Computed values

1. CoNi2O8P2 (P21, No. 4): r2SCAN+U theoretical direct band gap 3.68 eV
2. CdNa4O6U (C2/m, No. 12): HSE06 theoretical direct band gap 3.82 eV, theoretical E_gap with SO coupling 3.70 eV, theoretical smallest same-k valence-to-conduction gap with SOC 3.70 eV
3. B3O6Sc (P63/m, No. 176): HSE06 theoretical direct band gap 5.84 eV
4. TiP2S6 (Fdd2): r2SCAN theoretical direct band gap 1.67 eV
5. LiNa2PaS4 (P2/m, No. 10): r2SCAN theoretical direct band gap 1.86 eV, theoretical E_gap with SO coupling 1.63 eV
6. CsI6K2Pu (R3, No. 146): HSE06 theoretical direct band gap 3.01 eV
7. C12H18Br4 (Cc): HSE06 theoretical direct band gap 5.37 eV, theoretical E_gap with SO coupling 5.34 eV
8. LuInO3 (Pnma): HSE06 theoretical direct band gap 4.11 eV, theoretical E_gap with SO coupling 4.10 eV
9. BaCaO6SrW (F-43m, No. 216): HSE06 theoretical direct band gap 4.33 eV, theoretical E_gap with SO coupling 4.26 eV, theoretical smallest same-k valence-to-conduction gap with SOC 4.32 eV
10. F6MoRbSr (Imma, No. 74): HSE06 theoretical direct band gap 3.84 eV
11. H3NaS (Pmc21, No. 26): HSE06 theoretical direct band gap 4.49 eV, theoretical E_gap with SO coupling 4.43 eV
12. Ba2Cu2O5 (Pna21): r2SCAN theoretical direct band gap 1.33 eV
13. H2Mn2O6S (C2/c, No. 15): HSE06 theoretical direct band gap 4.95 eV
14. NbO2F (Amm2): HSE06 theoretical direct band gap 3.57 eV, theoretical E_gap with SO coupling 3.16 eV [lab value: NbO2F (alloy, Pm-3m): band gap = 3.29 eV (UV-vis diffuse reflectance), band gap = 3.2 eV]
15. AlI3 (P21/c, No. 14): LDA theoretical direct band gap 2.82 eV
16. C32Cl16CuN8 (C2/m, No. 12): HSE06 theoretical direct band gap 1.34 eV